Calculations on Ca5N5Ta [Pbcm] (absolute temperature 300 K) with DFT (r2SCAN) yield a lattice thermal conductivity (a) of 3.7 W/(m K), a lattice thermal conductivity (b) of 3.5 W/(m K) and a lattice thermal conductivity (c) of 4.8 W/(m K).
Calculations on EuS3Zr [Pnma] (absolute temperature 600 K) with DFT (r2SCAN) yield a lattice thermal conductivity of 1.1 W/(m K), an isotopically pure lattice thermal conductivity of 1.1 W/(m K), a lattice thermal conductivity in 100 nm grains of 0.99 W/(m K), a lattice thermal diffusivity of 0.63 mm²/s, an isochoric heat capacity of 1.77 MJ/(m³ K) and a heat capacity weighted anharmonic linewidth percent of frequency of 6.3.
Calculations on CoMn5O12 [C2/m] (absolute temperature 600 K) with r2SCAN+U+rVV10 yield a lattice thermal conductivity (a) of 64 W/(m K), a lattice thermal conductivity (b) of 58 W/(m K) and a lattice thermal conductivity (c) of 4.0 W/(m K).
Calculations on hexalithium uranate [R-3m] (absolute temperature 300 K) with DFT (r2SCAN) yield a lattice thermal conductivity of 11 W/(m K), an isotopically pure lattice thermal conductivity of 11 W/(m K), a lattice thermal conductivity in 100 nm grains of 6.8 W/(m K), a lattice thermal diffusivity of 4.1 mm²/s, an isochoric heat capacity of 2.66 MJ/(m³ K) and a heat capacity weighted anharmonic linewidth percent of frequency of 2.5.
Calculations on F11Hf2Y [Ibam] (absolute temperature 300 K) with DFT (r2SCAN) yield a lattice thermal conductivity of 1.4 W/(m K), an isotopically pure lattice thermal conductivity of 1.4 W/(m K), a lattice thermal conductivity in 100 nm grains of 1.3 W/(m K), a lattice thermal diffusivity of 0.58 mm²/s, an isochoric heat capacity of 2.43 MJ/(m³ K) and a heat capacity weighted anharmonic linewidth percent of frequency of 6.9.
With r2SCAN+U, we obtain for CoO6RhSr2 [C2/m] (absolute temperature 300 K) (remark: metallic, and in good metals electrons carry most of the heat; the lattice part leaves out scattering by electrons, so may be too high) a lattice thermal conductivity (a) of 3.5 W/(m K), a lattice thermal conductivity (b) of 3.6 W/(m K) and a lattice thermal conductivity (c) of 3.0 W/(m K).
With DFT (r2SCAN), we obtain for Se4V5 [C2/m] (absolute temperature 600 K) (remark: metallic, and in good metals electrons carry most of the heat; the lattice part leaves out scattering by electrons, so may be too high) a lattice thermal conductivity (a) of 2.5 W/(m K), a lattice thermal conductivity (b) of 5.4 W/(m K) and a lattice thermal conductivity (c) of 2.8 W/(m K).
With DFT (r2SCAN), we obtain for CaCu2O3 [Pmmn] (absolute temperature 300 K) a lattice thermal conductivity (a) of 10 W/(m K), a lattice thermal conductivity (b) of 9.6 W/(m K) and a lattice thermal conductivity (c) of 3.6 W/(m K).
Calculations on AgBiP2S6 [P-1] (absolute temperature 300 K) with r2SCAN+rVV10 yield a lattice thermal conductivity (a) of 0.85 W/(m K), a lattice thermal conductivity (b) of 0.68 W/(m K) and a lattice thermal conductivity (c) of 0.90 W/(m K).
Calculations on MoO4Sc [Pbcn] (absolute temperature 300 K) with r2SCAN+U yield a lattice thermal conductivity (a) of 6.2 W/(m K), a lattice thermal conductivity (b) of 7.0 W/(m K) and a lattice thermal conductivity (c) of 6.3 W/(m K).
Calculations on Mn3O8Ti [P6_3mc] (absolute temperature 600 K) with r2SCAN+U yield a lattice thermal conductivity of 9.3 W/(m K), an isotopically pure lattice thermal conductivity of 9.3 W/(m K), a lattice thermal conductivity in 100 nm grains of 5.9 W/(m K), a lattice thermal diffusivity of 2.6 mm²/s, an isochoric heat capacity of 3.60 MJ/(m³ K) and a heat capacity weighted anharmonic linewidth percent of frequency of 1.9.
With DFT (r2SCAN), we obtain for Mg2SeS [I-42d] (at 600 K) a lattice thermal conductivity of 6.4 W/(m K), an isotopically pure lattice thermal conductivity of 6.5 W/(m K), a lattice thermal conductivity in 100 nm grains of 4.1 W/(m K), a lattice thermal diffusivity of 3.9 mm²/s, an isochoric heat capacity of 1.65 MJ/(m³ K) and a heat capacity weighted anharmonic linewidth percent of frequency of 1.9.
With DFT (r2SCAN), we obtain for Bi2MgO6Zr [R3] (absolute temperature 300 K) a lattice thermal conductivity of 2.5 W/(m K), an isotopically pure lattice thermal conductivity of 2.5 W/(m K), a lattice thermal conductivity in 100 nm grains of 1.9 W/(m K), a lattice thermal diffusivity of 1.0 mm²/s, an isochoric heat capacity of 2.48 MJ/(m³ K) and a heat capacity weighted anharmonic linewidth percent of frequency of 5.3.
With DFT (r2SCAN), we obtain for Bi2Ni4Sb2Ti3 [I-42m] (absolute temperature 600 K) a lattice thermal conductivity of 3.9 W/(m K), an isotopically pure lattice thermal conductivity of 3.9 W/(m K), a lattice thermal conductivity in 100 nm grains of 2.4 W/(m K), a lattice thermal diffusivity of 1.8 mm²/s, an isochoric heat capacity of 2.15 MJ/(m³ K) and a heat capacity weighted anharmonic linewidth percent of frequency of 1.2.
With r2SCAN+rVV10, we obtain for RbTbS2 [R-3m] (at 600 K) a lattice thermal conductivity of 2.1 W/(m K), an isotopically pure lattice thermal conductivity of 2.1 W/(m K), a lattice thermal conductivity in 100 nm grains of 1.7 W/(m K), a lattice thermal diffusivity of 1.4 mm²/s, an isochoric heat capacity of 1.50 MJ/(m³ K) and a heat capacity weighted anharmonic linewidth percent of frequency of 3.8.
With DFT (r2SCAN), we obtain for NaS4SiY [P2_1] (absolute temperature 300 K) a lattice thermal conductivity (a) of 1.0 W/(m K), a lattice thermal conductivity (b) of 0.82 W/(m K) and a lattice thermal conductivity (c) of 0.47 W/(m K).
Calculations on InSbSe [Pm] (absolute temperature 300 K) with r2SCAN+rVV10 yield a lattice thermal conductivity (a) of 2.0 W/(m K), a lattice thermal conductivity (b) of 7.0 W/(m K) and a lattice thermal conductivity (c) of 0.98 W/(m K).
With DFT (r2SCAN), we obtain for calcium cyanamide [R-3m] (absolute temperature 600 K) a lattice thermal conductivity (a) of 5.3 W/(m K), a lattice thermal conductivity (b) of 5.3 W/(m K) and a lattice thermal conductivity (c) of 6.0 W/(m K).
Calculations on La2MgNiO6 [R-3] (absolute temperature 300 K) with r2SCAN+U yield a lattice thermal conductivity of 3.0 W/(m K), an isotopically pure lattice thermal conductivity of 3.0 W/(m K), a lattice thermal conductivity in 100 nm grains of 2.7 W/(m K), a lattice thermal diffusivity of 1.0 mm²/s, an isochoric heat capacity of 2.83 MJ/(m³ K) and a heat capacity weighted anharmonic linewidth percent of frequency of 2.7.
Calculations on GeO4Sn [Cmmm] (absolute temperature 600 K) with DFT (r2SCAN) yield a lattice thermal conductivity (a) of 16 W/(m K), a lattice thermal conductivity (b) of 11 W/(m K) and a lattice thermal conductivity (c) of 17 W/(m K).
Calculations on Ag2F8NiRh [P2/m] (absolute temperature 300 K) with r2SCAN+U yield a lattice thermal conductivity (a) of 1.1 W/(m K), a lattice thermal conductivity (b) of 2.5 W/(m K) and a lattice thermal conductivity (c) of 1.4 W/(m K).
Experimentally, VO2 (P21/c) has a thermal conductivity of 3.5 W/(m K) (polycrystal, 99% dense, 295 K, laser flash). With r2SCAN+U, we obtain for vanadium dioxide(M1) [P2_1/c] (absolute temperature 300 K) a lattice thermal conductivity (a) of 5.8 W/(m K), a lattice thermal conductivity (b) of 4.7 W/(m K) and a lattice thermal conductivity (c) of 5.3 W/(m K).
Calculations on InNbO8Te2 [Pca2_1] (absolute temperature 600 K) with DFT (r2SCAN) yield a lattice thermal conductivity of 1.2 W/(m K), an isotopically pure lattice thermal conductivity of 1.3 W/(m K), a lattice thermal conductivity in 100 nm grains of 1.2 W/(m K), a lattice thermal diffusivity of 0.43 mm²/s, an isochoric heat capacity of 2.86 MJ/(m³ K) and a heat capacity weighted anharmonic linewidth percent of frequency of 6.7.
Calculations on HfMnO6Sn [P4_2nm] (absolute temperature 300 K) with r2SCAN+U yield a lattice thermal conductivity of 15 W/(m K), an isotopically pure lattice thermal conductivity of 15 W/(m K), a lattice thermal conductivity in 100 nm grains of 8.1 W/(m K), a lattice thermal diffusivity of 5.6 mm²/s, an isochoric heat capacity of 2.72 MJ/(m³ K) and a heat capacity weighted anharmonic linewidth percent of frequency of 1.1.